| Element | Electron affinity (eV) |
|---|---|
| cadmium | unbound |
| indium | 0.38 |
| tin | 1.11 |
| antimony | 1.05 |
| tellurium | 1.97 |
| iodine | 3.06 |